First-principles data

Q: What does PBEsol+DMFT give for Hf2Ir3Ni3 [Pmmm]?
A: The electronic heat capacity coefficient γ is 20.976 mJ/(mol K²).

Q: What does PBEsol+DMFT give for orthorhombic NbP [Pnma]?
A: The electronic heat capacity coefficient γ is 1.858 mJ/(mol K²).
In the lab, NbP (I41md) shows a Sommerfeld coefficient of 0.15 mJ/(mol K²) (below 10 K, from the heat capacity, on a single crystal).